First-principles data

optB86b-vdW run on α-lithium oxide finished: incompressibility = 82 GPa [measured: bulk modulus = 75 GPa (antifluorite (alpha), powder XRD under pressure)]
EAM (force field) run on TiAg3 in Pmmn finished: incompressibility = 110 GPa